Computed values

- Cr2Pt8P (space group P4/mmm): r²SCAN (remark: metallic, and in good metals electrons carry most of the heat) bulk over shear modulus 2.90, longitudinal sound speed 4.47 km/s, transverse sound speed 2.18 km/s, mean sound speed 2.44 km/s, Debye temperature 295 K, minimum lattice thermal conductivity 0.81 W/(m K)
- WMoO6 (space group Amm2): r²SCAN bulk over shear modulus 2.18, longitudinal sound speed 6.15 km/s, transverse sound speed 3.28 km/s, mean sound speed 3.67 km/s, Debye temperature 452 K, minimum lattice thermal conductivity 1.2 W/(m K)
- FeCo2PtN (space group P4/mmm): r²SCAN (remark: metallic, and in good metals electrons carry most of the heat) bulk over shear modulus 2.09, longitudinal sound speed 5.74 km/s, transverse sound speed 3.10 km/s, mean sound speed 3.46 km/s, Debye temperature 463 K, minimum lattice thermal conductivity 1.3 W/(m K)
- La2CuZn3Ge4 (space group P-4m2): r²SCAN (remark: metallic, and in good metals electrons carry most of the heat) bulk over shear modulus 1.94, longitudinal sound speed 4.49 km/s, transverse sound speed 2.48 km/s, mean sound speed 2.77 km/s, Debye temperature 307 K, minimum lattice thermal conductivity 0.73 W/(m K)
- open-framework Si (Si24): r²SCAN bulk over shear modulus 1.53, longitudinal sound speed 8.71 km/s, transverse sound speed 5.15 km/s, mean sound speed 5.70 km/s, Debye temperature 618 K, minimum lattice thermal conductivity 1.4 W/(m K) [experiment: Si (Fd-3m): longitudinal speed of sound 8600 m/s, or 8.6 km/s, Debye temperature 645 K (compiled low-temperature limit); Si (diamond, Fd-3m): transverse speed of sound 5845 m/s, or 5.845 km/s (298 K)]
- LaPd4CuIn2 (space group R-3m): r²SCAN (remark: metallic, and in good metals electrons carry most of the heat) bulk over shear modulus 6.74, longitudinal sound speed 3.62 km/s, transverse sound speed 1.27 km/s, mean sound speed 1.45 km/s, Debye temperature 161 K, minimum lattice thermal conductivity 0.48 W/(m K)
- ordered Mg0.875Zn0.125 (space group I4/mmm): r²SCAN (remark: metallic, and in good metals electrons carry most of the heat) bulk over shear modulus 2.66, longitudinal sound speed 5.21 km/s, transverse sound speed 2.61 km/s, mean sound speed 2.92 km/s, Debye temperature 314 K, minimum lattice thermal conductivity 0.76 W/(m K)
- CsNdP4O12 (space group P21): r²SCAN bulk over shear modulus 1.77, longitudinal sound speed 5.10 km/s, transverse sound speed 2.89 km/s, mean sound speed 3.22 km/s, Debye temperature 380 K, minimum lattice thermal conductivity 0.95 W/(m K)
- C6H7N3 (space group P21/c): r2SCAN+rVV10 bulk over shear modulus 2.84, longitudinal sound speed 3.77 km/s, transverse sound speed 1.85 km/s, mean sound speed 2.07 km/s, Debye temperature 290 K, minimum lattice thermal conductivity 0.92 W/(m K)
- Sc2Mg3Co2 (space group Cmmm): r²SCAN (remark: metallic, and in good metals electrons carry most of the heat) bulk over shear modulus 1.57, longitudinal sound speed 5.55 km/s, transverse sound speed 3.26 km/s, mean sound speed 3.61 km/s, Debye temperature 400 K, minimum lattice thermal conductivity 0.93 W/(m K)
- Mg2Ag2Ga (space group C2/m): r²SCAN (remark: metallic, and in good metals electrons carry most of the heat) bulk over shear modulus 2.22, longitudinal sound speed 4.29 km/s, transverse sound speed 2.28 km/s, mean sound speed 2.54 km/s, Debye temperature 288 K, minimum lattice thermal conductivity 0.71 W/(m K)
- YNi2Ge3 (space group I4/mmm): r²SCAN (remark: metallic, and in good metals electrons carry most of the heat) bulk over shear modulus 1.99, longitudinal sound speed 5.32 km/s, transverse sound speed 2.92 km/s, mean sound speed 3.26 km/s, Debye temperature 382 K, minimum lattice thermal conductivity 0.96 W/(m K)
- W5Mo (space group Cmmm): r²SCAN (remark: metallic, and in good metals electrons carry most of the heat) bulk over shear modulus 2.01, longitudinal sound speed 5.42 km/s, transverse sound speed 2.96 km/s, mean sound speed 3.31 km/s, Debye temperature 392 K, minimum lattice thermal conductivity 1.0 W/(m K)
- Dy4Rh7Ge6 (space group Im-3m): r²SCAN (remark: metallic, and in good metals electrons carry most of the heat) bulk over shear modulus 1.74, longitudinal sound speed 5.01 km/s, transverse sound speed 2.86 km/s, mean sound speed 3.18 km/s, Debye temperature 368 K, minimum lattice thermal conductivity 0.90 W/(m K)
- Zr3NbSn2C2 (space group P3m1): r²SCAN (remark: metallic, and in good metals electrons carry most of the heat) bulk over shear modulus 1.77, longitudinal sound speed 5.80 km/s, transverse sound speed 3.29 km/s, mean sound speed 3.66 km/s, Debye temperature 420 K, minimum lattice thermal conductivity 1.0 W/(m K)
- Co2HfIn (space group Fm-3m): r²SCAN (remark: metallic, and in good metals electrons carry most of the heat) bulk over shear modulus 1.57, longitudinal sound speed 4.91 km/s, transverse sound speed 2.88 km/s, mean sound speed 3.19 km/s, Debye temperature 383 K, minimum lattice thermal conductivity 0.97 W/(m K)
- PdAg5 (space group Cmmm): r²SCAN (remark: metallic, and in good metals electrons carry most of the heat) bulk over shear modulus 3.34, longitudinal sound speed 3.88 km/s, transverse sound speed 1.79 km/s, mean sound speed 2.02 km/s, Debye temperature 235 K, minimum lattice thermal conductivity 0.63 W/(m K)
- NaLiPbF6 (space group P-31c): r²SCAN bulk over shear modulus 1.91, longitudinal sound speed 3.50 km/s, transverse sound speed 1.94 km/s, mean sound speed 2.17 km/s, Debye temperature 271 K, minimum lattice thermal conductivity 0.73 W/(m K)
- LaCu2Zn (space group R-3m): r²SCAN (remark: metallic, and in good metals electrons carry most of the heat) bulk over shear modulus 2.59, longitudinal sound speed 4.03 km/s, transverse sound speed 2.04 km/s, mean sound speed 2.28 km/s, Debye temperature 253 K, minimum lattice thermal conductivity 0.63 W/(m K)
- ScTi3Sb2 (space group I4mm): r²SCAN (remark: metallic, and in good metals electrons carry most of the heat) bulk over shear modulus 1.90, longitudinal sound speed 5.12 km/s, transverse sound speed 2.85 km/s, mean sound speed 3.17 km/s, Debye temperature 347 K, minimum lattice thermal conductivity 0.81 W/(m K)
- Pd2Cu7 (space group P-31m): r²SCAN (remark: metallic, and in good metals electrons carry most of the heat) bulk over shear modulus 3.05, longitudinal sound speed 4.95 km/s, transverse sound speed 2.36 km/s, mean sound speed 2.66 km/s, Debye temperature 343 K, minimum lattice thermal conductivity 1.0 W/(m K)
- Y2MnScS6 (space group P21/c): r²SCAN bulk over shear modulus 2.17, longitudinal sound speed 5.81 km/s, transverse sound speed 3.10 km/s, mean sound speed 3.47 km/s, Debye temperature 378 K, minimum lattice thermal conductivity 0.90 W/(m K)
- KNH2SO3 (space group Pbcm): r²SCAN bulk over shear modulus 2.05, longitudinal sound speed 4.35 km/s, transverse sound speed 2.36 km/s, mean sound speed 2.64 km/s, Debye temperature 338 K, minimum lattice thermal conductivity 0.93 W/(m K)
- SrNiF6 (space group R-3): r2SCAN+U bulk over shear modulus 2.80, longitudinal sound speed 3.28 km/s, transverse sound speed 1.61 km/s, mean sound speed 1.81 km/s, Debye temperature 227 K, minimum lattice thermal conductivity 0.64 W/(m K)
- Cs3Mn3V4O16 (space group P-1): r2SCAN+U bulk over shear modulus 1.85, longitudinal sound speed 4.11 km/s, transverse sound speed 2.30 km/s, mean sound speed 2.56 km/s, Debye temperature 298 K, minimum lattice thermal conductivity 0.74 W/(m K)
- La6RuIr2Au (space group R3): r²SCAN (remark: metallic, and in good metals electrons carry most of the heat) bulk over shear modulus 2.64, longitudinal sound speed 2.85 km/s, transverse sound speed 1.43 km/s, mean sound speed 1.60 km/s, Debye temperature 152 K, minimum lattice thermal conductivity 0.32 W/(m K)
- TaNbAs4 (space group Cm): r²SCAN bulk over shear modulus 1.37, longitudinal sound speed 5.60 km/s, transverse sound speed 3.40 km/s, mean sound speed 3.76 km/s, Debye temperature 426 K, minimum lattice thermal conductivity 1.0 W/(m K)
- HgVF6 (space group R-3): r²SCAN bulk over shear modulus 2.14, longitudinal sound speed 2.61 km/s, transverse sound speed 1.40 km/s, mean sound speed 1.57 km/s, Debye temperature 194 K, minimum lattice thermal conductivity 0.52 W/(m K)
- Sr2MnNi3As4 (space group P-4m2): r²SCAN (remark: metallic, and in good metals electrons carry most of the heat) bulk over shear modulus 1.77, longitudinal sound speed 4.85 km/s, transverse sound speed 2.75 km/s, mean sound speed 3.06 km/s, Debye temperature 348 K, minimum lattice thermal conductivity 0.84 W/(m K)
- Y2Rh4PtB4 (space group Fmmm): r²SCAN (remark: metallic, and in good metals electrons carry most of the heat) bulk over shear modulus 2.27, longitudinal sound speed 5.86 km/s, transverse sound speed 3.09 km/s, mean sound speed 3.46 km/s, Debye temperature 430 K, minimum lattice thermal conductivity 1.2 W/(m K)
- V5Ga4 (space group P63/mcm): r²SCAN (remark: metallic, and in good metals electrons carry most of the heat) bulk over shear modulus 1.16, longitudinal sound speed 5.69 km/s, transverse sound speed 3.60 km/s, mean sound speed 3.97 km/s, Debye temperature 486 K, minimum lattice thermal conductivity 1.2 W/(m K)
- Ba2MnHfSe5 (space group Cmc21): r2SCAN+rVV10 bulk over shear modulus 1.90, longitudinal sound speed 3.50 km/s, transverse sound speed 1.95 km/s, mean sound speed 2.17 km/s, Debye temperature 213 K, minimum lattice thermal conductivity 0.45 W/(m K)